Simulation summary

- calcite-type iron(II) carbonate: r2SCAN0 isotropic shear modulus 48.6 GPa, isotropic Young's modulus 130 GPa, isotropic Poisson's ratio 0.334, elastic constant C11 238 GPa, elastic constant C12 125 GPa, elastic constant C13 85.3 GPa [experiment: shear modulus = 51 GPa (siderite, isotropic polycrystalline average), Poisson's ratio = 0.32 (siderite), C11 = 229 GPa (by Brillouin spectroscopy), C12 = 112 GPa (by Brillouin spectroscopy), C13 = 75 GPa (by Brillouin spectroscopy); FeCO3 (siderite, R-3c): Young's modulus = 125 GPa (film, 298 K, average, polycrystalline corrosion scale grown on carbon steel, Vickers micro-indentation)]
- gallium monophosphide: revTPSS isotropic shear modulus 51.3 GPa, isotropic Young's modulus 127 GPa, isotropic Poisson's ratio 0.240, elastic constant C11 129 GPa, elastic constant C12 57.7 GPa, elastic constant C13 57.7 GPa [experiment: shear modulus = 56.5 GPa, Young's modulus = 142.9 GPa (zincblende, isotropic polycrystal average), Poisson's ratio = 0.31 (single crystal), C11 = 142 GPa (293 K), C12 = 62.53 GPa (single crystal, 300 K)]
- molybdenum: BEEF-vdW isotropic shear modulus 119 GPa, isotropic Young's modulus 310 GPa, isotropic Poisson's ratio 0.299, elastic constant C11 456 GPa, elastic constant C12 157 GPa, elastic constant C13 157 GPa [experiment: shear modulus = 122.9 GPa (300 K, Hill average from single-crystal stiffnesses), Young's modulus = 329 GPa (wire), Poisson's ratio = 0.32, C11 = 450 GPa (bcc), C12 = 176 GPa (bcc)]
- BeTe (F-43m): rVV10 isotropic shear modulus 39.6 GPa, isotropic Young's modulus 96.2 GPa, isotropic Poisson's ratio 0.214, elastic constant C11 94.8 GPa, elastic constant C12 36.7 GPa, elastic constant C13 36.7 GPa [experiment: BeTe (F-43m): C11 = 89 GPa (film, Raman frequencies of folded acoustic phonons)]
- aluminium nitride: SCAN isotropic shear modulus 135 GPa, isotropic Young's modulus 335 GPa, isotropic Poisson's ratio 0.239, elastic constant C11 417 GPa, elastic constant C12 139 GPa, elastic constant C13 107 GPa [experiment: shear modulus = 131 GPa, Young's modulus = 320 GPa (ceramic, 170 W/m/K grade substrate), Poisson's ratio = 0.25 (ceramic, 298 K), C11 = 410 GPa (wurtzite, 300 K), C12 = 140 GPa (wurtzite, 300 K), C13 = 99 GPa]
- hexagonal chromium(I) hydride: DFT (LDA) isotropic shear modulus 180 GPa, isotropic Young's modulus 448 GPa, isotropic Poisson's ratio 0.240, elastic constant C11 495 GPa, elastic constant C12 194 GPa, elastic constant C13 168 GPa
- β-iron monoboride (Pnma, #62): DFT-r2SCAN isotropic shear modulus 166 GPa, isotropic Young's modulus 403 GPa, isotropic Poisson's ratio 0.217, elastic constant C11 362 GPa, elastic constant C33 460 GPa, elastic constant C66 195 GPa [experiment: Young's modulus = 600 GPa (orthorhombic), Poisson's ratio = 0.15]
- rock-salt ZrN (Fm-3m): BEEF-vdW isotropic shear modulus 144 GPa, isotropic Young's modulus 362 GPa, isotropic Poisson's ratio 0.254, elastic constant C11 520 GPa, elastic constant C12 108 GPa, elastic constant C13 108 GPa [experiment: shear modulus = 159 GPa (NaCl type), Young's modulus = 510 GPa (fcc), Poisson's ratio = 0.25, C11 = 471 GPa (rock salt), C12 = 88 GPa (rock salt)]